Calculated properties

Within DFT (r2SCAN), orthorhombic NdRh3Si2 (Imma) is found to have an absorptive part ε_2 of the interband dielectric function averaged from 800 to 2500 nm of 33.
Within hybrid DFT (HSE06), F-43m SiGe(110) on I-42d ZnSnP2(110) (remark: not checked against measurements) is found to have a valence band lineup (SiGe measured from ZnSnP2) of 0.59 eV.
Within hybrid DFT (HSE06), a missing oxygen atom in monoclinic BaY4Si5O17 (P21/m) (crystallographic site 2a located at 0, 0, 0) (remark: further charges may be stable) is found to have a (0/2+) CTL above the VBM of 3.99 eV and a (0/2+) CTL below the CBM of 2.65 eV.
In experiments on Na7Co2O6 (C2/c), the volume is 14.47 Å³/atom (diffraction). monoclinic Na7Co2O6 (C2/c) was studied in DFT (r2SCAN), where its V/N equals 14.0 Å3/atom.
hexagonal ScCo2Sn (P63/mmc) was studied in DFT (r2SCAN), where its abs(m_spin) on Co (SOC) equals 1.34 μ_B.
the tetragonal MnIr(112)/rhombohedral SrCN2(01-12) contact was studied in r²SCAN+rVV10 with HSE06 band edges (remark: this method failed a lab check: a barrier's change between two metals on one substrate), where its Φ_Bn equals 1.99 eV and its Φ_Bp equals 2.41 eV.
Within DFT (r2SCAN), monoclinic Pd3CuAs (P21/m) is found to have a shortest Pd–As distance of 2.42 Å and a shortest Cu–As distance of 2.45 Å.
Within DFT (r2SCAN), orthorhombic MgGaF5 (C2221) is found to have a powder d_eff of 0.02 pm/V, a maximum SHG coefficient d for parallel pump and harmonic polarizations of 0.03 pm/V and a Miller's delta of 0.014 pm/V.